DFT results

Q: What does r2SCAN+U give for KCrF5 (C2/c)?
A: The volume is 14.4 Å³/atom.

Q: What does DFT (r2SCAN) give for Mg3V2O5 (P21/m, No. 11)?
A: The volume is 9.5 Å³/atom.

Q: What does Stillinger-Weber (force field) give for zinc-blende ZnS (at 6 GPa)?
A: The volume is 18.8 Å³/atom.
Experimentally, ZnS (F-43m) at ambient pressure has a volume of 19.84 Å³/atom (diffraction).

Q: What does SevenNet-0 (machine-learned potential) give for rock-salt TiN (Fm-3m) (+1% biaxial strain in the (110) plane)?
A: The volume is 9.7 Å³/atom.
When unstrained TiN (Fm-3m) is measured, the volume is 9.51 Å³/atom (diffraction).